Computed values

With r2SCAN+U and HSE06, we obtain for AgAsNiO5 in P-1, No. 2 a static permittivity of 14.
Calculations on MgGaAlSe4 in I-4 with r2SCAN+rVV10 and r2SCAN yield a largest shear thickness coupling k2 of 1.5 %, a largest clamped film e31f of 0.21 C/m² and a largest harvesting figure of 0.59 GPa.
With r2SCAN meta-GGA, we obtain for the Al2GeS(110) surface in I-42d, No. 122 (top layer Al2GeS, then Al2GeS) a computed gap at face of 0.96 eV.
Calculations on the (103) surface of BaCo2P2 in I4/mmm (no spin) with r2SCAN meta-GGA yield a work function of 3.5 eV.
With vdW-DF-cx, we obtain for a platinum-on-tin substitution (PtSn) in Cu2ZnSnSe4 (CZTSe) in I-42m, No. 121 (1/4 substitution) (remark: doubtful: it includes the strain energy of another functional's geometry) a substitution energy of 2.0 eV.
With r2SCAN meta-GGA, we obtain for Ba2Au5Ga4 in Fmmm a colour CIELAB (L*) of 81, a colour CIELAB (a*) of 3, a colour CIELAB (b*) of 1 and a colour CIELAB (C*) of 3.
Calculations on Na6IF12 in R-3 with r2SCAN meta-GGA yield a states at the Fermi level of 0.28 per eV per atom.
Calculations on MnFe6Co4Al in Pmma with r2SCAN meta-GGA yield a shear modulus of 106 GPa and a Young's modulus of 264 GPa.
Calculations on MgMnZn6 in Pmm2, No. 25 with r2SCAN meta-GGA yield an elastic constant (C44) of 23.0 GPa, an elastic constant (C55) of 52.3 GPa and an elastic constant (C66) of 54.8 GPa.
With mTASK, we obtain for SnC2N2Se2 in P-1 a computed smallest direct gap of 3.196 eV.
With r2SCAN meta-GGA, we obtain for inverse spinel nickel indium sulfide in Imma, No. 74 (at 600 kelvin) a cubic forces at classical thermal displacements percent of harmonic of 27, a four phonon percent of heat carrying phonons scattering of 12 and a tunnelling percent of conductivity of 7.
Calculations on beta-lead dioxide (-0.75% axial strain in the [100] direction) with HSE06 hybrid DFT yield a volume of 14 Å³ per atom. In the lab, unstrained PbO2 (P42/mnm) shows a volume of 13.87 Å³/atom (diffraction).
Calculations on RuPtGaAl in Pmmm with r2SCAN meta-GGA yield an electrons per atom (filled shells, Ga 4p) of 2.2, a band centre from the Fermi level (filled shells, Ga 4p) of -5.11 eV, an electrons per atom (filled shells, Al 3p) of 2.0 and a band centre from the Fermi level (filled shells, Al 3p) of -5.18 eV.
With r2SCAN-L, we obtain for Nb5Cr in Cmmm a density of states within about 0.2 eV of the Fermi level of 1.276 states/eV per atom.
Calculations on Br2Cl4Rb2Zr in I4/mmm, No. 139 with DFT (PBEsol) (remark: without LO-TO splitting) yield a top optical phonon of 310 cm⁻¹.
Calculations on As3Ba2La4O2 in I4/mmm, No. 139 with r2SCAN+rVV10 yield a permittivity at 633 nm (ε1) of 5.3 and a permittivity at 633 nm (ε2) of 3.6.
Calculations on Cd2CsK3Pb2 in Pm, No. 6 with r2SCAN shifted to the HSE06 gap yield a computed onset above band gap of 0.36 eV, an onset of direct absorption at 10 per μm of 1.42 eV, a direct absorption at 589 nm of 73 per μm and an efficiency of an ideal solar cell 0.5 μm thick by direct absorption of 4.2 %.
With DFT-LDA, we obtain for ordered Cs0.5Li0.5Br in P4/mmm, No. 123 a volume of 36 Å³ per atom.
Calculations on cubic NbRuSb(110) grown on tetragonal InGaSb2(100) [zincblende (110)] with r2SCAN+rVV10 yield a work of separation of 2.22 J/m², a shortest distance across of 2.64 Å and an interface dipole of -0.03 eV.
Calculations on L12 titanium trialuminide in Pm-3m, No. 221 ((001) plane strained biaxially by +0.5%) with PET-MAD-S 1.6 (machine-learned potential) (remark: without LO-TO splitting) yield a top optical phonon of 362 cm⁻¹.
Calculations on GeLiTb in P-62m, No. 189 with r2SCAN meta-GGA yield a states at the Fermi level of 0.037 per eV per atom.
With r2SCAN meta-GGA, we obtain for Mo5Y in Cmcm, No. 63 a net moment of 0.0 μB per atom.
Calculations on F4SbTl in P2_1/c, No. 14 with r2SCAN meta-GGA yield an isochoric specific heat at 298 K of 0.336 J/(g K).
With r2SCAN+rVV10, we obtain for silicon zirconium oxynitride glass (Si0.86Zr0.14O0.687N0.875) (remark: a learned potential made the glass) a harmonic heat capacity (100 K) of 0.187 J/(g K), a harmonic heat capacity (150 K) of 0.320 J/(g K), a harmonic heat capacity (200 K) of 0.438 J/(g K), a harmonic heat capacity (250 K) of 0.539 J/(g K), a harmonic heat capacity (300 K) of 0.625 J/(g K) and a harmonic heat capacity (400 K) of 0.752 J/(g K).